{"formula": "CCl5Pr3", "sg": "C2/c", "xc": "r2SCAN+rVV10", "electrons per atom (filled shells, Pr 5d)": 1.8, "electrons per atom (filled shells, C 2p)": 3.1, "band centre from the valence band top (filled shells, C 2p) [eV]": -0.46, "electrons per atom (filled shells, Cl 3p)": 5.4, "band centre from the valence band top (filled shells, Cl 3p) [eV]": -4.05}
{"formula": "Co4CuNiRu6", "sg": "P3m1", "case": "1/1 superlattice", "xc": "MACE-MPA-0 (machine-learned potential)", "energy of formation [eV/atom]": 0.13}
{"formula": "Am3O7U", "sg": "Cmcm", "xc": "hybrid DFT (HSE06)", "sizes of the largest moments within atomic spheres (Am) [μB]": 5.56, "sizes of the largest moments within atomic spheres (U) [μB]": 0.90}
{"formula": "Sc2Pd4CuSn", "sg": "R-3m", "xc": "DFT (r2SCAN)", "elastic constant (C11) [GPa]": 212, "elastic constant (C12) [GPa]": 110, "elastic constant (C13) [GPa]": 95.9, "elastic constant (C33) [GPa]": 221, "elastic constant (C44) [GPa]": 20.6, "elastic constant (C14) [GPa]": -29.6}
{"formula": "Cs2Sr2SbAsO6", "sg": "P-3", "xc": "DFT (r2SCAN)", "net moment [μB/atom]": 0.00}
{"formula": "TlAgZrSe3", "sg": "P21/m", "xc": "r2SCAN+rVV10", "quadrupole coupling size (Zr) [MHz]": 16.9, "highest NQR line (Zr) [MHz]": 4.76}
{"formula": "MoO3", "sg": "P63", "measured": "MoO3 (Pnma): highest zone-centre phonon 996 cm⁻¹ (298 K, b_u Mo-O1 stretch, infrared spectroscopy)", "xc": "HSEsol", "remark": "without LO-TO splitting", "top optical phonon [cm-1]": 1039}
{"formula": "Al2B3N5", "sg": "Imm2", "case": "+2% biaxial strain in the (001) plane, other dimensions held", "xc": "hybrid DFT (HSE06)", "calculated smallest direct gap [eV]": 4.571}
{"formula": "Fr3O3Tc", "sg": "P21/m", "xc": "r2SCAN+rVV10", "energy of formation [eV/atom]": -1.49}
{"formula": "AuIn5Sr2", "sg": "Cmcm", "xc": "DFT (r2SCAN)", "interband ε2 (0.5 eV)": 56, "interband ε2 (0.75 eV)": 61, "interband ε2 (1 eV)": 37, "interband ε2 (1.25 eV)": 32, "interband ε2 (1.5 eV)": 33, "interband ε2 (2 eV)": 23}
{"formula": "ReTe2Cl12", "sg": "P-1", "xc": "r2SCAN+rVV10", "field gradient Vzz (Re) [×10²¹ V/m²]": 1.06, "field gradient's asymmetry (Re)": 0.36, "quadrupole coupling size (Re) [MHz]": 49.5, "highest NQR line (Re) [MHz]": 14.5, "field gradient Vzz (Te) [×10²¹ V/m²]": -26.3, "field gradient's asymmetry (Te)": 0.04}
{"formula": "CaWO4", "sg": "I41/a", "measured": "C33 130.18 GPa (single crystal), C44 35.2 GPa (1.5 K, ultrasound velocities), C66 40.7 GPa (scheelite, single crystal, 298 K)", "xc": "AM05", "elastic constant C33 [GPa]": 120, "elastic constant C44 [GPa]": 27.6, "elastic constant C66 [GPa]": 33.2}
{"formula": "CrO8PdW2", "sg": "Cmmm", "xc": "DFT (r2SCAN)", "net moment [μB/atom]": 0.17}
{"formula": "Bi2Hf3Ni4Sb2", "sg": "I-42m", "xc": "DFT (r2SCAN)", "largest shear thickness coupling k2 [%]": 0.0, "largest clamped film e31f [C/m²]": 0.07, "largest harvesting figure [GPa]": 0.02}
{"formula": "La4PTe2Se", "sg": "P2/m", "xc": "r2SCAN+rVV10", "shear modulus [GPa]": 36.2, "Young's modulus [GPa]": 92.0, "Poisson ratio": 0.27, "density [g/cm³]": 6.22, "hydrostatic bulk modulus [GPa]": 67.0, "universal anisotropy index": 1.9}
{"formula": "double perovskite Sr2AlTaO6", "sg": "Fm-3m", "xc": "DFT (r2SCAN)", "energy of formation [eV/atom]": -3.41}
{"formula": "MgPdPtSc", "sg": "F-43m", "xc": "DFT (r2SCAN)", "mean Bader charge (Sc) [e]": 1.66, "mean Bader charge (Mg) [e]": 1.59, "mean Bader charge (Pd) [e]": -1.23, "mean Bader charge (Pt) [e]": -2.02}
{"formula": "AgRh2V", "sg": "Ama2", "xc": "hybrid DFT (HSE06)", "volume [Å³/atom]": 14.5}
{"formula": "FeTi4Zn3", "sg": "P4/mmm", "xc": "DFT (r2SCAN)", "mean spins within spheres (Fe) [μB]": 1.66}
{"formula": "Fe3O8VZn2", "sg": "C2/m", "xc": "r2SCAN+U", "elastic constant (C11) [GPa]": 277, "elastic constant (C12) [GPa]": 132, "elastic constant (C13) [GPa]": 128, "elastic constant (C22) [GPa]": 298, "elastic constant (C23) [GPa]": 125, "elastic constant (C33) [GPa]": 319}
{"formula": "F6InTiTl", "sg": "Cm", "xc": "r2SCAN+U", "volume [Å³/atom]": 16.4}
{"formula": "Au2LaO16S4(1 0 0) surface", "sg": "C2/m", "case": "2 O termination above 2 O", "xc": "DFT (r2SCAN)", "outer atoms move out from slab middle (O) [Å]": 0.01}
{"formula": "N2O3Zr3", "sg": "Cmcm", "case": "substitutional Cr impurity at the Zr site", "xc": "r2SCAN, against HSE06's band edges", "defect's donor level, below the conduction-band bottom [eV]": 2.69, "defect's acceptor level, above the valence-band top [eV]": 1.83, "defect's deepest level, from the nearer band edge [eV]": 1.83}
{"formula": "D8m Mo5Si3", "measured": "band gap 0 eV (metallic, no gap)", "xc": "DFT (r2SCAN)", "calculated band gap [eV]": 0.00}